Computed values

Q: What does r²SCAN+U give for Ni₂GaO₂(BO₃) ludwigite?
A: The cV(298 K) is 0.554 kJ/(kg K).

Q: What does DFT-HSE06 give for Ga₃AlO₆ (Cm, No. 8)?
A: The calculated minimum direct band gap is 4.61 eV and the calculated band-gap energy (incl. SOC) is 4.56 eV.
As measured, Al0.5Ga1.5O3 (alloy, monoclinic beta, C2/m) has a band gap of 5.15 eV (film, XPS energy loss onset).

Task: estimate the DFT (LDA) result for 2H-WS2 (P63/mmc) (+2.4% shear strain between [0001] and [11-20]).
Answer: E(ε) − E(0) 0.747 meV per atom and σ_shear 0.592 GPa

Task: estimate the DFT-r2SCAN result for Y₂NiAu₃Ga₄ (P4̄m2, No. 115).
Answer: real permittivity ε′ at 633 nm -5.0 and ε″(633 nm) 15

Q: What does r²SCAN+rVV10 give for the ScPd₃(100)/InGaN₂(100) [wurtzite (11-20)] interface (remark: this method failed a lab check: work of separation)?
A: The work of interfacial separation is 3.39 J m⁻².

Q: What does r²SCAN shifted to the HSE06 gap give for Ho₂Be₂SiO₇ (P4̄2₁m, No. 113)?
A: The n∞ is 1.79, the ε∞ is 3.22, the index of refraction at 589 nm is 1.81, the long-wavelength refractive-index anisotropy is 0.030, the 589 nm birefringence is 0.032 and the constringence is 67.

Q: What does HSE06@PBE give for TeI (P1̄, No. 2)?
A: The calculated minimum direct energy gap is 1.600 eV.
In the lab, TeI (α, P-1) shows an optical gap of 1.0 eV (powder, diffuse reflectance).

Task: estimate the DFT-HSE06 result for CdTiAl2 (P4/mmm).
Answer: mean atomic volume 16.8 A^3/atom

Q: What does DFT-r2SCAN give for a (010)-oriented surface of Ag₄SbPS₆ (Cm, No. 8)?
A: The surface energy σ is 0.18 J m⁻².

Task: estimate the DFT-r2SCAN result for Zr₈C₅ (R3̄m, No. 166).
Answer: incompressibility 159 GPa

Q: What does DFT-r2SCAN give for Mg₅Ir₂Cu (Pbam, No. 55)?
A: The CIE L* is 81, the CIELAB red-green coordinate a* is 3, the CIELAB b* is 3 and the chroma C* is 4.

Q: What does r²SCAN with HSE06 band edges give for the Pd₃Pb/SiGe(100) contact (remark: this method failed its lab check)?
A: The barrier height ΦBn is 0.77 eV and the barrier height ΦBp is 0.26 eV.